Calculated properties

Calculations on Al on Mg's site next to F on O's site in MgO (Fm-3m) with hybrid DFT (HSE06) (remark: shallow levels aren't counted) yield a highest stable charge of 2 e and a lowest stable charge of 0 e.

With DFT (r2SCAN), we obtain for Bi2Ti4P (I4/mcm) a states at Fermi level with spin-orbit coupling of 0.77 per eV per atom.

With DFT (r2SCAN), we obtain for Na2WTe4O12 (C2/c) a mean on site force constant (Na) of 47 N/m, a mean on site force constant (W) of 749 N/m, a mean on site force constant (Te) of 421 N/m and a mean on site force constant (O) of 215 N/m.

With r2SCAN+rVV10, we obtain for Mg2NaCsAs2 (P4mm) an electron mass (in the ab plane) of 0.17 m_e and an electron mass (along c) of 0.23 m_e.

With MS2, we obtain for Al3As2Sb (P3m1) a hole mass (harmonic mean over directions) of 0.277 m_e.

With vdW-DF-cx, we obtain for Rh substituting for Cu in delafossite YCuO2 (R-3m) (25% Rh) a theoretical gap between filled and empty levels of 0.000 eV.

With DFT (r2SCAN), we obtain for GeTcO4(112) (I4_1md) (remark: may be polar) a surface energy of 1.60 J/m².

Calculations on holes in LiBeN (P21/c) with r2SCAN + spin-orbit coupling yield a Seebeck coefficient at 300 K (doping 1e+18 per cm³) of 663 μV/K, a Seebeck coefficient at 300 K (doping 1e+19 per cm³) of 464 μV/K, a Seebeck coefficient at 300 K (doping 1e+20 per cm³) of 267 μV/K and a Seebeck coefficient at 300 K (doping 1e+21 per cm³) of 86 μV/K.

With r2SCAN+U shifted to the HSE06 gap, we obtain for CoBO3 (R-3c) a refractive index at long wavelengths of 2.21, an electronic permittivity of 4.88, a refractive index at 589 nm of 2.29, a birefringence at long wavelengths of 0.109, a birefringence at 589 nm of 0.117 and a Abbe number of 18.

With a hybrid's calculation of manganese's light (HSE06 ΔSCF on r2SCAN+U's structure, scaled to measurement), we obtain for BeMgSe2 (I-42d) an energy of Mn²⁺'s emission of 2.13 eV.

With r2SCAN with HSE06 band edges, we obtain for lanthanum substituting for barium in BaGeSi3O9 (P-6c2) (remark: further charges may be stable) a transition level above valence band (+1/-1) of 4.94 eV and a transition level below conduction band (+1/-1) of 1.06 eV.

With r2SCAN+rVV10, we obtain for a neutral selenium monovacancy in Cd3MgY2As2Se4 (Cm) a change of the net moment by a vacancy of 0.00 μB.

With vdW-DF-C09, we obtain for a neutral selenium monovacancy (site 1 of 4) in a sheet of Sn3GeS4Se4 (supercell size: 36 atoms) an ionization potential of 5.77 eV.

Calculations on NbS2Br2 (C2/m) with r2SCAN+rVV10 yield a volume of 24.3 Å³ per atom.

With r2SCAN + spin-orbit coupling, we obtain for p-type transport in cobalt diphosphide (CoP2) (P2_1/c) (remark: The undoped crystal's own electrons and holes change the coefficient by 10 μV/K or more up to 10¹⁹ per cm³ at 600 K and up to 10²⁰ at 900 K, and the second set's often at heavier doping and lower temperature too. Those values hang on the gap, and on giving electrons and holes the same relaxation time. r2SCAN usually makes a gap too narrow. HSE06 gives these bands a gap of 0.77 eV) a Seebeck coefficient at 600 K (doping 1e+18 per cm³) of 293 μV/K, a Seebeck coefficient at 600 K (doping 1e+19 per cm³) of 421 μV/K, a Seebeck coefficient at 600 K (doping 1e+20 per cm³) of 255 μV/K and a Seebeck coefficient at 600 K (doping 1e+21 per cm³) of 122 μV/K.

Calculations on IrAsS4 (C2/m) (at 600 K) with r2SCAN+rVV10 yield a median free path (heat carriers) of 34 nm, a median speed (heat carriers) of 3.3 km/s and a median lifetime (heat carriers) of 9.2 ps.